Computed values

r2SCAN+rVV10 shifted to the HSE06 gap predicts that rhombohedral LaIBrF [#160] has a refractive index perpendicular to the c axis at 589 nm of 2.04 and a refractive index along the c axis at 589 nm of 2.06.
r2SCAN gives hexagonal Hf₂BiS [#194] a compression modulus of 117 GPa.
r2SCAN gives monoclinic V₈Cr₂Co [#12] a stiffness coefficient c46 of -42.4 GPa.
HSE06+SOC gives holes in InGaS3 [Cmc21] a Seebeck coefficient α for a doping density of 1e+18/cm³ at room temperature of 641 μV K⁻¹, a Seebeck coefficient α for a doping density of 1e+19/cm³ at room temperature of 443 μV K⁻¹, a Seebeck coefficient α for a doping density of 1e+20/cm³ at room temperature of 250 μV K⁻¹ and a Seebeck coefficient α for a doping density of 1e+21/cm³ at room temperature of 87 μV K⁻¹.
r2SCAN+rVV10 gives orthorhombic Ba₂MnSbSe₅ [#36] a magnetisation μ0M of 0.18 T and a spin polarization ratio at the Fermi level of 95 %.
r2SCAN+rVV10 gives FrHgCl2 [I4mm] an energy above the ground-state hull of 55 meV/atom, a density ρ of 6.13 g cm⁻³ and an energy of formation including the spin-orbit interaction of -1.439 eV/atom.
HSE06 predicts that tetragonal Lu₂ZrRh [#123] (remark: without LO-TO splitting) has a highest optical phonon frequency at Γ of 133 cm⁻¹.
r2SCAN gives tetragonal Li₂Ta₂Ir₂GaAl [#115] a calculated band gap Eg of 0.8 eV.
r2SCAN+SOC predicts that tetragonal Zn₂SnGeN₄ [#82] (remark: The undoped crystal's own electrons and holes change the coefficient by 10 μV/K or more up to 10¹⁸ per cm³ at 900 K, and the second set's often at heavier doping and lower temperature too. Those values hang on the gap, and on giving electrons and holes the same relaxation time. r2SCAN usually makes a gap too narrow. HSE06 gives these bands a gap of 2.03 eV) has a ratio of electrical conductivity to relaxation time at 900 K without doping of 0.0090 ×10¹⁸ per Ω m s.
r2SCAN gives tetragonal V₅Si₃ [#140] a ΔEf of -0.6 eV/atom. When it is measured, the formation enthalpy is -395 kJ/mol.
LDA gives Be3CdZn3Se7 [R3m] a calculated direct gap Eg,dir of 1.134 eV.
r2SCAN gives the F–Ti complex (F_{O}–Ti_{Hf}) in zircon-type HfSiO₄ a relative energy of the most stable configuration found at 4.04 Å separation (q = +1, closest pair set to zero) of 0.24 eV, a relative energy of the most stable configuration found at 4.24 Å separation (q = +1, closest pair set to zero) of 0.22 eV, a relative energy of the most stable configuration found at 4.35 Å separation (q = +1, closest pair set to zero) of 0.24 eV, a relative energy of the most stable configuration found at 4.53 Å separation (q = +1, closest pair set to zero) of 0.24 eV and a relative energy of the most stable configuration found at 4.89 Å separation (q = +1, closest pair set to zero) of 0.24 eV.
HSE06 predicts that orthorhombic Ca₂CuO₃ [#71] (-1% uniaxial strain parallel to [100]) (remark: without LO-TO splitting) has a highest optical phonon frequency at Γ of 647 cm⁻¹. Experiment gives unstrained Ca2CuO3 (Immm) a highest zone-centre phonon of 670 cm⁻¹ (powder, FTIR transmission).
r2SCAN gives orthorhombic ThFe₂SiC [#63] a magnetic moment of 0.0 μB/atom.
r2SCAN with HSE06 band edges predicts that Zr on La's site in La4Si2O7Se3 [I41/amd] (site 16h at 0 0.01 0.33, in the growth that favours it most) has a defect formation energy E^f for a mid-gap Fermi level of 1.72 eV.
LDA predicts that monoclinic ordered In₀.₅Al₀.₅S [#15] has a mean atomic volume of 22 Å³ per atom.
r2SCAN+rVV10 predicts that cesium bromide (110) with a gallium antimonide (110) overlayer has an ideal work of separation of 0.240 J/m², a minimum distance across the interface d_min of 3.91 Å and an interfacial dipole energy of 0.298 eV.
r2SCAN+rVV10 predicts that orthorhombic CH₃KN₂O [#61] has an energy above the ground-state hull of 31 meV/atom, an E_coh per atom of 4.25 eV/atom and a density ρ of 1.95 g cm⁻³.
r2SCAN+U gives triclinic Ni₃Mn₂Nb(PO₄)₆ [#1] an effective density of states for holes at room temperature of 1.4e+20 cm⁻³, an energy offset ΔE to the next same-spin valence band of 0.04 eV and an energy separation between the spin-up and spin-down valence-band maxima of 0.10 eV.
r2SCAN gives monoclinic KCN₅O₃ [#13] a number of electrons in occupied 2p states per O atom of 4.4 and a mean energy of the filled oxygen 2p states measured from the valence band edge of -3.82 eV.
r2SCAN+U gives rhombohedral NaCeTi₂O₆ [#155] a magnetic moment at the Ce site of 0.90 μB.
r2SCAN predicts that ZrTi3Sb2As2 [P3m1] has a Ti–As nearest-neighbor distance of 2.54 Å, a Zr–As nearest-neighbor distance of 2.67 Å and a Ti–Sb nearest-neighbor distance of 2.82 Å.
r2SCAN+rVV10 predicts that tetragonal Nd₂Bi [#139] has a ΔEf of -0.9 eV/atom.
r2SCAN gives the (10-13) facet of hexagonal LiGa₂ [#194] a γ_surf of 0.6 J/m².